According to DFT-r2SCAN, the (001) surface of tetragonal Zr2Cd (I4/mmm) has a specific surface energy of 1.37 J/m².
At the DFT-r2SCAN level, trigonal B5PSe2S2 (P3m1) shows a formation energy of -0.33 eV per atom.
According to DFT (LDA), hcp Ag (P63/mmc) (initial structure: hcp) (remark: doubtful: it includes the strain energy of another functional's geometry) has an energy relative to fcc of 7.02 meV/atom.
According to rev-vdW-DF2, a nanosheet of rhombohedral SnBiSbTe4 (R3m) (2L) has an energy of cleavage of 0.36 J/m².
At the r2SCAN+rVV10 level, triclinic Cd2B2O5 (P-1) shows a formation energy of -2.09 eV per atom.
At the r2SCAN+rVV10, from the optical spectrum level, rhombohedral In4Sn (R-3m) shows a Drude plasma energy ħω_p of 8.60 eV.
According to DFT-HSE06, chalcopyrite ZnSnAs2 has a computed E_gap of 0.70 eV. As measured, it has a band gap of 0.7 eV (polycrystal, thermal gap from Arrhenius slope of high-temperature conductivity).
According to r2SCAN+rVV10, orthorhombic FeOBr (Pca21) has a formation energy of -1.20 eV per atom.
According to DFT-HSE06, monoclinic CsZnSb2 (P21/c) has a computed E_g^dir of 0.70 eV.
At the optB86b-vdW level, a sheet of InSe (two layers, turned 180°, Se over Se) shows a bilayer binding energy of 0.193 J/m².
At the HSE06@PBE level, β-cristobalite SiO2 (I-42d) (-4.5% (110) biaxial strain, out-of-plane dimension fixed) shows a computed E_gap of 8.10 eV. In experiments on unstrained SiO2 (phase not stated), the band gap is 9.0 eV (300 K).
At the DFT-PBEsol level, cubic IrSn2 (Fm-3m) (remark: doubtful) shows a mean Fermi velocity ⟨v_F⟩ of 7.583 10⁵ m/s.
At the DFT-PBE level, BeZnSe2 (R3m) (+0.5% biaxial strain in the (0001) plane) shows a conduction-band effective mass of 0.16 m₀.
At the r2SCAN+D3(BJ) level, a nanosheet of rhombohedral Sb2SeTe2 (R3m) (2L) shows an energy of cleavage of 0.39 J/m².
At the DFT-r2SCAN level, rhombohedral Sc2C (R-3m) shows a density of states within about 0.2 eV of the Fermi energy of 0.610 states/eV per atom, a mean Fermi velocity ⟨v_F⟩ of 1.926 10⁵ m/s, a Drude plasma energy ħω_p averaged over directions of 1.764 eV, an unscreened plasma energy in the basal plane of 2.108 eV, a Drude plasma energy ħω_p along the c axis of 0.674 eV and a mean ρ_0 × λ over crystal directions of 29.75 10⁻¹⁶ Ω m².
At the GLLB-SC level, InP shows a computed E_gap of 1.47 eV. In the lab, it shows a band gap of 1.35 eV (300 K).